compound & symmetry & functional & result & expt. \\
\hline
hexagonal BiClTe & P6$_3$mc & r²SCAN+rVV10 & calculated lowest direct bandgap 1.53 eV; calculated band gap with SOC 0.60 eV & band gap = 0.7 eV (polar hexagonal layered, optical spectroscopy), band gap = 0.77 eV (an absorption edge that doping may raise slightly, at 5 K, by infrared transmission, on thin flakes) \\
alpha-AgGaO$_2$ & R$\bar{3}$m & HSEsol & calculated lowest direct bandgap 3.59 eV & AgGaO2 (Pna21): band gap = 2.19 eV (powder) \\